First-principles data

Q: What does DFT-r2SCAN give for monoclinic Ba$_{8}$Au$_{4}$Zn (C2/m, No. 12)?
A: The calculated E$_{g}$^SOC is 0.00 eV.

Task: estimate the DFT-r2SCAN result for monoclinic BaCu$_{6}$Te$_{6}$S (P2, No. 3).
Answer: calculated E$_{g}$^SOC 0.00 eV

Q: What does DFT-r2SCAN give for orthorhombic ThOs$_{2}$B$_{2}$ (Fddd, No. 70)?
A: The calculated E$_{g}$^SOC is 0.00 eV.

Task: estimate the DFT-HSE06 result for a random solid solution of BaMo$_{0.35}$W$_{0.65}$O$_{4}$ (I4$_{1}$/a, No. 88).
Answer: calculated E$_{g}$^SOC 5.70 eV

When GaP0.25As0.75 (alloy, F-43m) is measured, the band gap is 1.72 eV (film, photoluminescence).
Q: What does DFT-HSE06 give for a random solid solution of GaP$_{0.25}$As$_{0.75}$ (P6$_{3}$mc, No. 186)?
A: The calculated E$_{g}$^SOC is 1.51 eV.

Q: What does DFT-r2SCAN give for monoclinic Y$_{4}$Ir$_{2}$In$_{5}$ (P2/m, No. 10)?
A: The calculated E$_{g}$^SOC is 0.00 eV.

Q: What does DFT-r2SCAN give for hexagonal Hf$_{2}$GaN (P6$_{3}$/mmc, No. 194)?
A: The calculated E$_{g}$^SOC is 0.00 eV.

Q: What does r²SCAN+rVV10 give for monoclinic AgAuSe$_{4}$ (P2$_{1}$/m, No. 11)?
A: The calculated E$_{g}$^SOC is 0.05 eV.

Q: What does r²SCAN+rVV10 give for Au₂Li₂RbSb₂ (R-3m)?
A: The calculated E$_{g}$^SOC is 0.00 eV.

Task: estimate the DFT-r2SCAN result for tetragonal Ta$_{2}$NbGa (P4/mmm, No. 123).
Answer: calculated E$_{g}$^SOC 0.00 eV

Q: What does r²SCAN+rVV10 give for Ag2NiV2Te6 (P-1)?
A: The calculated E$_{g}$^SOC is 0.00 eV.

Q: What does DFT-r2SCAN give for Ti2TaGe2 (P4/mbm)?
A: The calculated E$_{g}$^SOC is 0.00 eV.